Computed values

[DFT (r2SCAN)] KSbTe2 (space group C2/c, no. 15) (remark: without LO-TO splitting): highest zone-center phonon frequency = 172 cm⁻¹
[DFT (PBEsol)] ordered In0.2Al0.8As0.6Sb0.4 (space group Cm, no. 8) (remark: without LO-TO splitting): highest zone-center phonon frequency = 348 cm⁻¹
[DFT (r2SCAN)] BaO6Ru2 (space group P-31m, no. 162) (remark: without LO-TO splitting): highest zone-center phonon frequency = 651 cm⁻¹
[PET-OMAD-S (machine-learned potential)] La2O2PSbZn2 (space group P4mm, no. 99) (remark: without LO-TO splitting): highest zone-center phonon frequency = 371 cm⁻¹
[DFT (PBEsol)] AuCuRb2Se2 (space group C2/m, no. 12), +1% uniaxial strain along [100] (remark: without LO-TO splitting): highest zone-center phonon frequency = 314 cm⁻¹
[DFT (PBEsol)] BiOSe (space group I4/mmm, no. 139), +2% uniaxial strain along [001] (remark: without LO-TO splitting): highest zone-center phonon frequency = 387 cm⁻¹
[DFT (r2SCAN)] CrN5Ti3V (space group R3m, no. 160) (remark: doubtful; without LO-TO splitting): highest zone-center phonon frequency = 642 cm⁻¹
[r2SCAN+U] Ba6F26Ni7 (space group Immm, no. 71) (remark: has imaginary modes; without LO-TO splitting): highest zone-center phonon frequency = 510 cm⁻¹
[DFT (r2SCAN)] K2PbO3 (space group Cmc21) (remark: without LO-TO splitting): highest zone-center phonon frequency = 594 cm⁻¹
[r2SCAN+U+rVV10] As2CoF12 (space group P-1, no. 2) (remark: without LO-TO splitting): highest zone-center phonon frequency = 772 cm⁻¹
[SevenNet-0 (machine-learned potential)] Pb3S3Se2Sn2 (space group R3m, no. 160) (remark: without LO-TO splitting): highest zone-center phonon frequency = 215 cm⁻¹
[r2SCAN+rVV10] vacancy-ordered double perovskite Rb2PdCl6 (space group Fm-3m) (remark: without LO-TO splitting): highest zone-center phonon frequency = 341 cm⁻¹
[hybrid DFT (HSE06)] B1 InSe (remark: without LO-TO splitting): highest zone-center phonon frequency = 88 cm⁻¹ [measured: InSe (gamma (layered), R3m): highest zone-centre phonon = 227 cm⁻¹ (Raman)]
[DFT-LDA] AgCNO (space group Cmcm, no. 63), +2% biaxial strain in the (100) plane, other dimensions held (remark: doubtful: it relaxed to a cell whose proportions differ from the given one's by over 8%; without LO-TO splitting): highest zone-center phonon frequency = 2168 cm⁻¹
[GFN1-xTB (tight binding)] ordered AlP0.75As0.25 (space group P-4m2, no. 115), +2% biaxial strain in the (001) plane, other dimensions held (remark: without LO-TO splitting): highest zone-center phonon frequency = 395 cm⁻¹
[PET-OMAD-S+D3(BJ) (machine-learned potential)] HfSe8W2 (space group P-3m1, no. 164) (remark: without LO-TO splitting): highest zone-center phonon frequency = 335 cm⁻¹
[DFT (r2SCAN)] Cr4CuMnS8 (space group F-43m, no. 216) (remark: without LO-TO splitting): highest zone-center phonon frequency = 372 cm⁻¹
[DFT (PBEsol)] ScSnIO6 (space group P312) (remark: without LO-TO splitting): highest zone-center phonon frequency = 611 cm⁻¹
[HSE03] CoTa3W2 (space group P4/mmm, no. 123) (remark: without LO-TO splitting): highest zone-center phonon frequency = 232 cm⁻¹
[PET-OMat-S (machine-learned potential)] AlBCu2Se4 (space group Ama2, no. 40) (remark: without LO-TO splitting): highest zone-center phonon frequency = 629 cm⁻¹
[DFT (r2SCAN)] HfGe (space group Fm-3m) (remark: without LO-TO splitting): highest zone-center phonon frequency = 222 cm⁻¹
[MACE-MPA-0 (machine-learned potential)] In2LaNiSi (space group Imm2, no. 44) (remark: without LO-TO splitting): highest zone-center phonon frequency = 290 cm⁻¹
[hybrid DFT (HSE06)] rock-salt CrN (remark: without LO-TO splitting): highest zone-center phonon frequency = 416 cm⁻¹ [measured: CrN (Fm-3m): highest zone-centre phonon = 403 cm⁻¹ (film, 300 K, far-infrared ellipsometry)]
[HSE06+D3(BJ)] C10H10Cl4N2Pt (space group C2/m), at 1 GPa (remark: without LO-TO splitting): highest zone-center phonon frequency = 3291 cm⁻¹